| formula | space group | system | theory | remark | result | experimental value |
|---|---|---|---|---|---|---|
| intermetallic BaLa2Rh9 | R-3m, rhombohedral | - | r²SCAN | - | average volume of barium atoms by Bader partitioning 21.2 Å^3; average volume of lanthanum atoms by Bader partitioning 19.9 Å^3; average volume of rhodium atoms by Bader partitioning 17.7 Å^3 | - |
| β1-Cu3Al | - | inner-shell 2p electrons of Al atoms, reference: aluminium, in space group 225 | r²SCAN | - | BE relative to EF 72.62 eV; core-level shift -0.08 eV; initial-state component of the XPS chemical shift -0.41 eV; final-state contribution to the CLS 0.33 eV | - |
| Na2FeCl2F4 | C2/m, monoclinic | - | r²SCAN+U | - | electron m* at 2° relative to the a axis 9.7 m0 | - |
| alpha-BiBr | - | - | r²SCAN+rVV10 | - | V/N 34.6 Å^3/atom | volume = 33.90 Å³/atom (diffraction) |
| rhombohedral LaGaO3 | - | nickel on the gallium site (Ni_Ga) | r²SCAN with HSE06 band edges | further charges may be stable | Ec − ε(3+/+) 5.34 eV; ε(+/0) − Ev 1.93 eV; Ec − ε(+/0) 3.55 eV; ε(0/−) − Ev 2.03 eV; Ec − ε(0/−) 3.44 eV | - |
| film of MoC(10-11) (P-6m2) on Ge2Sb2Te5(0001) (P-3m1) | - | - | r²SCAN+rVV10 | - | smallest cross-interface atomic separation 2.75 Å; interface dipole potential step ΔV -0.18 eV | - |
| PbMg14FeSi8O32 | P-1, triclinic | - | r²SCAN+U | - | V/N 10.7 Å^3/atom | - |
| Sr2(OH)2BrCl | P3m1, trigonal | - | r²SCAN | - | effective mass of conduction electrons within the a–b plane 0.41 m0; electron effective mass along the c axis 0.40 m0 | - |
| GaAl3N4 (gallium aluminum nitride) | Cm, monoclinic | interstitial nitrogen (N_i) | r²SCAN with HSE06 band edges | - | Ec − ε(3+/2+) 4.69 eV; ε(2+/+) − Ev 0.66 eV; Ec − ε(2+/+) 4.23 eV; ε(0/−) − Ev 2.59 eV; Ec − ε(0/−) 2.30 eV | - |
| PuHI2 | R3m | - | HSE06 | - | theoretical monolayer energy gap 2.87 eV | - |
| wurtzite BP | P6_3mc, hexagonal | germanium on the boron site (Ge_B), under the most favorable growth conditions for the defect | r²SCAN with HSE06 band edges | - | ΔHf (EF = E_VBM + Eg/2) 2.14 eV | - |
| CaSe3 (calcium selenide) | Aea2, orthorhombic | - | mTASK | - | harmonic average of the effective mass of holes over crystal directions 0.640 m0 | - |
| CsAgTiO3 (cesium silver titanium oxide) | C2/c, monoclinic | - | r²SCAN | - | Vzz(Cs) -13.2 ×10²¹ V/m²; electric field gradient asymmetry η at the cesium nucleus 0.07; Cs NQCC (absolute value) 1.09 MHz; frequency of the uppermost Cs NQR line 0.234 MHz; Vzz(Ag) -20.8 ×10²¹ V/m²; electric field gradient asymmetry η at the silver nucleus 0.32 | - |
| Ta(110) (Im-3m) on LiTaO3(11-20) (R3c) | - | - | r²SCAN+rVV10 with HSE06 band edges | this method failed a lab check: a barrier's change between two metals on one substrate | Schottky barrier Φn 0.89 eV; Schottky barrier Φp 4.36 eV | - |
| film of Al2O3(100) (C2/m) on IrO2(101) (P4_2/mnm) | - | - | r²SCAN+rVV10 | an idealized interface; this method failed its lab check | inverse interface capacitance 1/Ci (ions relaxed) 1.0 m²/F; added EOT (electronic + ionic response) 0.3 Å | - |
| CaMgSn5 | Cmmm | - | r²SCAN | - | Vzz(Ca) 1.63 ×10²¹ V/m²; electric field gradient asymmetry η at the calcium nucleus 0.26; Ca NQCC (absolute value) 1.61 MHz; frequency of the uppermost Ca NQR line 0.343 MHz; Vzz(Mg) -0.71 ×10²¹ V/m²; electric field gradient asymmetry η at the magnesium nucleus 0.55 | - |
| HfTaGaC (hafnium tantalum gallium carbide) | P-3m1, trigonal | (11-20) in-plane biaxial strain of +0.5% | PBEsol | - | lowest ω_opt(Γ) (< 0 if imaginary) 57.18 cm^-1 | - |
| intermetallic PrNiIn | P-62m, hexagonal | (11-21) surface | RPBE | - | DFT-RPBE adsorption energy E_ads of H -0.57 eV | - |
| BiP (bismuth phosphide) | C2/m, monoclinic | - | PBEsol | - | ΔEf 0.07 eV atom⁻¹ | - |
| SrCrF4 (strontium chromium fluoride) | I4/mcm, tetragonal | at T = 300 K | r²SCAN+U | - | heat-carrier mean free path (median) 30 nm; v_median of heat-carrying phonons 2.6 km s⁻¹; median τph (heat carriers) 11 ps | - |
| Cs2KVF6 | R-3m | (11-20) surface, ending in 2 F over Cs2KVF2 | r²SCAN+U | - | surface energy 0.39 J/m2 | - |
| Rb2NaAgTiS4 | C222, orthorhombic | - | MACE-MPA-0+D3(BJ) (machine-learned potential) | - | lowest ω_opt(Γ) (< 0 if imaginary) 12.78 cm^-1 | - |
| Ta4VSi3 | I4/mcm | - | r²SCAN | - | distance between nearest silicon atoms 2.47 Å; distance between nearest vanadium atoms 2.47 Å; shortest V–Si distance 2.53 Å; shortest Ta–Si distance 2.62 Å | - |
| NiCuTe (nickel copper telluride) | F-43m, cubic | (001) in-plane biaxial strain of -1% | PBEsol+DMFT | - | theoretical band gap 0.00 eV | - |